Simulation summary

According to PBEsol, GaBPSb (space group P3m1, no. 156) (+1.5% biaxial strain in the (0001) plane) has a C33 of 226.0 GPa, a C44 of 47.17 GPa, a strain energy of 5.398 meV atom⁻¹, a Voigt-Reuss-Hill Poisson ratio ν_VRH of 0.192, an isotropic aggregate V_P of 5.772 km s⁻¹ and a polycrystalline shear wave velocity of 3.562 km s⁻¹.
According to r2SCAN, BaCrS3 (space group P63/mmc) has a mean atomic volume of 22 Å³ per atom.
According to r2SCAN, BaCe2YbO6 (space group R3, no. 146) has a density of 7.02 g/cc, an energy relative to competing phases of 34 meV atom⁻¹, an atomisation energy per atom of 6.39 eV/atom and a N(E_F) of 0.99 per eV per atom.
According to PBEsol, CaAlSiH (space group P3m1, no. 156) has a cell parameter a of 4.121 Å, a c-axis lattice parameter of 4.547 Å, a density of 2.387 g/cc, an average nearest-neighbor distance of 2.088 Å, a d_min(Al–first shell) of 1.764 Å and a maximum first-shell bond length around aluminum of 1.764 Å. When it is measured, a = 4.133, c = 4.761 Å (powder).
According to r2SCAN, CsLa(CN2)2 (space group R-3m, no. 166) has a maximum zone-center phonon frequency without the nonanalytic correction of 2190 cm^-1.
According to r2SCAN, LaRuSi3 (space group I4mm, no. 107) has a magnetic moment per atom of 0.0 Bohr magnetons per atom.
According to r2SCAN, GdClF2 (space group Cmcm, no. 63) has a density of 5.84 g/cc, an energy relative to competing phases of -2 meV atom⁻¹ and an atomisation energy per atom of 5.58 eV/atom.
According to r2SCAN+U, KNaNi2O4 (space group Cm) has a density of 4.68 g/cc.